Computed values

rock-salt zirconium nitride was studied in vdW-DF, where its DOS near E_F (about ±0.4 eV) equals 0.345 states/eV per atom.

HfZrTa2Te8 (space group P2/m) was studied in LAK, where its DOS near E_F (about ±0.4 eV) equals 0.422 states/eV per atom.

tetragonal AlAg (space group P4/mmm) was studied in GGA-PBEsol, where its DOS near E_F (about ±0.4 eV) equals 0.360 states/eV per atom, its highest phonon frequency at q = 0 for the cell used in the calculation equals 268.8 cm-1 and its enthalpy of mixing ΔH_mix with respect to pure Fm-3m aluminum and Fm-3m silver equals -38.00 meV/atom.

rhombohedral AlCu (space group R-3m) was studied in GGA-PBE, where its DOS near E_F (about ±0.4 eV) equals 0.306 states/eV per atom.

A neutral Cu vacancy in orthorhombic copper dialuminide (space group Cmmm) (36-atom cell) was studied in GGA-PBEsol, where its DOS near E_F (about ±0.4 eV) equals 0.358 states/eV per atom.

tetragonal Mn2NiCuBi2 (space group P-4m2) was studied in SCAN, where its DOS near E_F (about ±0.4 eV) equals 0.214 states/eV per atom, its spin polarisation in the vicinity of the Fermi level equals 49.25 % and its maximum atom-resolved spin moment equals 4.168 μ_B.

Within GGA-PBEsol, orthorhombic CoNiPtSi6 (space group Imm2) is found to have a DOS near E_F (about ±0.4 eV) of 0.174 states/eV per atom and an alloy formation enthalpy from the Immm parent compounds CoNi2Si6 and CoPt2Si6 of 12.57 meV/atom.

rock-salt niobium carbide (space group Fm-3m) was studied in GGA-PBE, where its DOS near E_F (about ±0.4 eV) equals 0.371 states/eV per atom, its Drude plasma energy ħω_p averaged over directions equals 7.448 eV and its orientation-averaged ρλ product equals 7.186 10⁻¹⁶ Ω m².

As measured, Li (Im-3m) has a plasma energy of 6.4 eV (by fitting optical data). Within GGA-PBEsol, cubic lithium (space group Fm-3m) is found to have a DOS near E_F (about ±0.4 eV) of 0.476 states/eV per atom, a Drude plasma energy ħω_p averaged over directions of 6.649 eV and an orientation-averaged ρλ product of 9.365 10⁻¹⁶ Ω m².

Within GGA-PBE, a neutral Se vacancy (next to 3 Ta) in hexagonal VTaSe4 (space group P-6m2) (24-atom cell) is found to have a DOS near E_F (about ±0.4 eV) of 0.387 states/eV per atom, a spin polarisation in the vicinity of the Fermi level of -20.13 %, a M_tot per cell of 3.667 μ_B and a maximum atom-resolved spin moment of 0.976 μ_B.

A neutral C vacancy (site 4 of 4) in monoclinic ordered Ge1.25Si0.75C (space group Pm) (24-atom cell) was studied in GFN1-xTB (tight binding), where its DOS near E_F (about ±0.4 eV) equals 0.191 states/eV per atom.

Within r²SCAN, Ag on the Cu site (site 3 of 3) in trigonal AuCuSn2 (space group P3m1) (1 in 9) is found to have a DOS near E_F (about ±0.4 eV) of 0.309 states/eV per atom.

Within PBE+SOC, CoRuAl2 (space group P4/mmm) (1 + 1 superlattice) (remark: doubtful) is found to have a DOS near E_F (about ±0.4 eV) of 0.567 states/eV per atom.

Within LAK, Ta3Nb (space group Fm-3m) is found to have a DOS near E_F (about ±0.4 eV) of 1.209 states/eV per atom.

Within r²SCAN, cubic Hf4C3N (space group Pm-3m) (remark: doubtful) is found to have a DOS near E_F (about ±0.4 eV) of 0.160 states/eV per atom.

Within GGA-PBEsol, PtBi2 (space group Pa-3) (on the lattice of PtSb2) is found to have a DOS near E_F (about ±0.4 eV) of 0.266 states/eV per atom.

Within rSCAN, cubic Sc4Cu3Au (space group Im-3m) is found to have a DOS near E_F (about ±0.4 eV) of 0.712 states/eV per atom.

W on the Mo site in trigonal MoVS2Se2 (space group P3m1) (1 in 4) was studied in LDA, where its DOS near E_F (about ±0.4 eV) equals 0.382 states/eV per atom, its spin polarisation in the vicinity of the Fermi level equals -9.57 %, its M_tot per cell equals 1.774 μ_B and its maximum atom-resolved spin moment equals 0.415 μ_B.

Ba on the Cs site in cubic ordered Cs0.25Rb0.75 (space group Fm-3m) (1 in 8) was studied in GGA-PBEsol, where its DOS near E_F (about ±0.4 eV) equals 0.992 states/eV per atom.

Within r2SCAN+rVV10, monoclinic WAsI (space group Pm) (-3% biaxial strain in the (001) plane) is found to have a DOS near E_F (about ±0.4 eV) of 0.461 states/eV per atom.

B2 ruthenium monosilicide was studied in optB88-vdW, where its DOS near E_F (about ±0.4 eV) equals 0.156 states/eV per atom.

Within GGA-PBE, TaVN2 (space group Amm2) is found to have a DOS near E_F (about ±0.4 eV) of 0.157 states/eV per atom.

CoCu (space group P-6m2) was studied in optB86b-vdW, where its DOS near E_F (about ±0.4 eV) equals 1.040 states/eV per atom, its spin polarisation in the vicinity of the Fermi level equals -60.56 % and its maximum atom-resolved spin moment equals 1.418 μ_B.

Within MS2, GaAl2As3 (space group Cmcm) (at 6 GPa) is found to have a DOS near E_F (about ±0.4 eV) of 0.329 states/eV per atom.